r²SCAN gives ordered Ga₀.₇₅Al₀.₂₅N (Pm, monoclinic) a volume V at T = 300 K of 11.22 A^3/atom, a crystal density (300 K) of 5.40 g/cm3, a static bulk modulus B0 of 201 GPa, a bulk modulus B at 0 K of 196 GPa, a bulk modulus B at 300 K of 195 GPa and a Cp(300 K) of 34.0 J/(mol K). r²SCAN predicts that ScTiP (Pnma) has an E_above_hull of 24 meV atom⁻¹, an E_coh per atom of 5.25 eV/atom, a density of states at the Fermi level of 0.46 per eV per atom, a γ_bare of 3.27 mJ/(mol K²) and a ρ_calc of 4.11 g/cm3. r²SCAN gives SrPt₄B₄ (I4/m, tetragonal) an E_above_hull of 85 meV atom⁻¹, an E_coh per atom of 5.94 eV/atom, a density of states at the Fermi level of 0.21 per eV per atom, a γ_bare of 4.41 mJ/(mol K²), a ρ_calc of 12.17 g/cm3 and a DFT+SOC formation energy of -0.457 eV/atom. PBEsol+DMFT at 600 K with a fixed double counting, paramagnetic predicts that 1T-cobalt disulfide (double counting: fixed, kelvin: 600) has a DMFT gap in the paramagnetic phase of 0.0 eV, a m*/m_band (DMFT) of 1.20, a coefficient of the T-linear electronic heat capacity per formula unit in DMFT of 6.6 mJ/(mol K²), a DMFT long-time local moment along one axis in the paramagnetic state, maximum over sites of 0.10 Bohr magnetons and a largest unscreened (instantaneous) local moment along one axis within DMFT of 1.36 Bohr magnetons. In experiments on CoS2 (Pa-3), the band gap is 0 eV (a metal, no gap) and the Sommerfeld coefficient is 25.8 mJ/(mol K²) (single crystal). r²SCAN gives CaMg₄Sn₃ (P4/mmm, tetragonal) an E_above_hull of 47 meV atom⁻¹, an E_coh per atom of 2.69 eV/atom, a density of states at the Fermi level of 0.17 per eV per atom, a γ_bare of 3.12 mJ/(mol K²), a ρ_calc of 3.86 g/cm3 and a DFT+SOC formation energy of -0.349 eV/atom. r²SCAN gives NaCl-type praseodymium monoxide (PrO) an E_above_hull of 56 meV atom⁻¹, a density of states at the Fermi level of 0.39 per eV per atom, a γ_bare of 1.86 mJ/(mol K²) and a ρ_calc of 7.91 g/cm3. r²SCAN predicts that Ba2YIrO6 (Fm-3m) has a heat capacity at constant volume (50 K) of 49 J/(mol K), a heat capacity at constant volume (100 K) of 108 J/(mol K), a heat capacity at constant volume (200 K) of 176 J/(mol K), a heat capacity at constant volume (298 K) of 207 J/(mol K), a heat capacity at constant volume (600 K) of 237 J/(mol K) and a heat capacity at constant volume (1000 K) of 245 J/(mol K). r²SCAN gives Sc6Bi3As2Te (C2/m) an E_above_hull of 55 meV atom⁻¹, an E_coh per atom of 4.41 eV/atom, a density of states at the Fermi level of 0.28 per eV per atom, a γ_bare of 7.8 mJ/(mol K²), a ρ_calc of 6.63 g/cm3 and a DFT+SOC formation energy of -1.147 eV/atom. PBEsol+DMFT predicts that Y8FeSb3Te4 (R-3m) has a Sommerfeld constant of 26.14 mJ/(mol K²). r2SCAN+rVV10 predicts that CuTa₂S₆ (C2/m, monoclinic) has an E_above_hull of 70 meV atom⁻¹, an E_coh per atom of 5.23 eV/atom, a density of states at the Fermi level of 0.37 per eV per atom, a γ_bare of 7.83 mJ/(mol K²), a ρ_calc of 5.87 g/cm3 and a DFT+SOC formation energy of -0.864 eV/atom. r2SCAN+rVV10 gives a-C₆₆.₇H₃₃.₃ (density 1.8 g/cm³) (remark: a learned potential made the glass) a vibrational entropy S_vib at 300 K of 0.678 k_B per atom and an E_ZPE of 213 meV atom⁻¹. r2SCAN+rVV10 gives C8H4K2O4 (P21/c) a heat capacity at constant volume (50 K) of 52 J/(mol K), a heat capacity at constant volume (100 K) of 108 J/(mol K), a heat capacity at constant volume (200 K) of 167 J/(mol K), a heat capacity at constant volume (298 K) of 214 J/(mol K), a heat capacity at constant volume (600 K) of 315 J/(mol K) and a heat capacity at constant volume (1000 K) of 376 J/(mol K). r²SCAN gives CaPt₂Al₅ (Immm, orthorhombic) an E_above_hull of 48 meV atom⁻¹, an E_coh per atom of 4.79 eV/atom, a density of states at the Fermi level of 0.27 per eV per atom, a γ_bare of 5.12 mJ/(mol K²), a ρ_calc of 6.43 g/cm3 and a DFT+SOC formation energy of -0.860 eV/atom. r²SCAN gives Au₆Zn₅Al (C2/m, monoclinic) an E_above_hull of 20 meV atom⁻¹, an E_coh per atom of 2.87 eV/atom, a density of states at the Fermi level of 0.21 per eV per atom, a γ_bare of 6.0 mJ/(mol K²), a ρ_calc of 13.56 g/cm3 and a DFT+SOC formation energy of -0.252 eV/atom. r2SCAN, quasi-harmonic to first order, at constant pressure, with the electrons' part, if any gives Zn3InAlO6 (R3m) a r2SCAN-calculated heat capacity Cp at 300 K of 212 J/(mol K). r²SCAN gives Y₂Pd₆Si (R3̄m, rhombohedral) an E_above_hull of 22 meV atom⁻¹, an E_coh per atom of 5.09 eV/atom, a density of states at the Fermi level of 0.31 per eV per atom, a γ_bare of 6.66 mJ/(mol K²) and a ρ_calc of 8.93 g/cm3. r2SCAN+rVV10 gives a-Te₃₄Se₃₀S₂₂Ge₁₄ (remark: a learned potential made the glass) a vibrational entropy S_vib at 300 K of 5.06 k_B per atom and an E_ZPE of 27.5 meV atom⁻¹. GGA-PBEsol gives SrO (P63/mmc) (started as wurtzite) a lowest Γ-point phonon frequency excluding acoustic modes (imaginary reported as negative) of 124.8 cm^-1, a mean linear thermal expansivity at 300 K of 10.05 ×10⁻⁶ K⁻¹, an α⊥c(300 K) of 8.147 ×10⁻⁶ K⁻¹, a c-axis coefficient of thermal expansion (CTE) at 300 K of 13.86 ×10⁻⁶ K⁻¹, a Grüneisen coefficient at a temperature of 300 K of 1.229 and a constant-pressure heat capacity at 300 K of 44.86 J/(mol K). In experiments on SrO (Fm-3m), the linear thermal expansion coefficient is 14 10⁻⁶/K (ceramic), the Grüneisen parameter is 1.74 and the heat capacity is 44.5 J/(mol K) (298.15 K). In experiments on SrO (cubic, Fm-3m), the linear thermal expansion coefficient is 13.5 10⁻⁶/K (293 to 923 K) and the linear thermal expansion coefficient is 13.95 10⁻⁶/K (298 to 1473 K). r²SCAN predicts that Dy₄NiGa₁₂ (Im3̄m, cubic) has an E_above_hull of 14 meV atom⁻¹, a density of states at the Fermi level of 0.17 per eV per atom, a γ_bare of 6.8 mJ/(mol K²) and a ρ_calc of 8.36 g/cm3. r²SCAN predicts that Ni₄₀P₂₀Pd₄₀ metallic glass (remark: a learned potential made the glass) has a vibrational entropy S_vib at 300 K of 3.96 k_B per atom and an E_ZPE of 34.6 meV atom⁻¹. PBEsol+DMFT predicts that the CoNi₂ (001) surface (Immm, orthorhombic) (3.7 Å thick film) has a Sommerfeld constant of 122.52 mJ/(mol K²). r²SCAN predicts that IrPt₂ (P3̄m1, trigonal) has an E_above_hull of 62 meV atom⁻¹, an E_coh per atom of 6.10 eV/atom, a density of states at the Fermi level of 1.46 per eV per atom, a γ_bare of 10.32 mJ/(mol K²), a ρ_calc of 21.61 g/cm3 and a DFT+SOC formation energy of 0.061 eV/atom. r²SCAN predicts that Mg₇Rh₂Sn₂ (Immm, orthorhombic) has an E_above_hull of 68 meV atom⁻¹, an E_coh per atom of 2.97 eV/atom, a density of states at the Fermi level of 0.32 per eV per atom, a γ_bare of 8.2 mJ/(mol K²), a ρ_calc of 4.74 g/cm3 and a DFT+SOC formation energy of -0.302 eV/atom. r²SCAN gives NbRuIrPt (Pmmm) an E_above_hull of 5 meV atom⁻¹, an E_coh per atom of 6.97 eV/atom, a density of states at the Fermi level of 0.38 per eV per atom, a γ_bare of 3.64 mJ/(mol K²), a ρ_calc of 16.22 g/cm3 and a DFT+SOC formation energy of -0.580 eV/atom.